{"formula": "CeB2Rh2C (I4/mmm, Z = 2, diffraction)", "source": "experimental", "cell volume [Å³]": 150.3}
{"formula": "Cs3Ti2Br9 (P63/mmc, Z = 2, single crystal, 296 K, single-crystal X-ray diffraction)", "source": "experimental", "cell volume [Å³]": 962.4}
{"formula": "CuH5C3NClO (C2/c, Z = 8, 100 K, diffraction)", "source": "experimental", "cell volume [Å³]": 1137}
{"formula": "TbSi2Ni2 (I4/mmm, 10 atoms per cell, diffraction)", "source": "experimental", "cell volume [Å³]": 149}
{"formula": "ErCoH8C6N6O4 (Cmcm, 104 atoms per cell, 225 K, diffraction)", "source": "experimental", "cell volume [Å³]": 1238}
{"formula": "Sn3N4 (Fd-3m, 56 atoms per cell, powder, neutron diffraction)", "source": "experimental", "cell volume [Å³]": 738}
{"formula": "EuInAu (Pnma, 12 atoms per cell, diffraction)", "source": "experimental", "cell volume [Å³]": 300.4}
{"formula": "Er4InNi2Ge4 (C2/m, 22 atoms per cell, 293 K, diffraction)", "source": "experimental", "cell volume [Å³]": 425.4}
{"formula": "C4H4O5N6 (P21/c, 76 atoms per cell, 294 K, diffraction)", "source": "experimental", "cell volume [Å³]": 748.2}
{"formula": "H7C4N5O (P-1, 34 atoms per cell, 100 K, diffraction)", "source": "experimental", "cell volume [Å³]": 296.9}
{"formula": "NaCaPO4 (Pna21, 84 atoms per cell, diffraction)", "source": "experimental", "cell volume [Å³]": 1011}
{"formula": "NbH2 (fluorite, Fm-3m, Z = 4, 298 K)", "source": "experimental", "cell volume [Å³]": 95.19}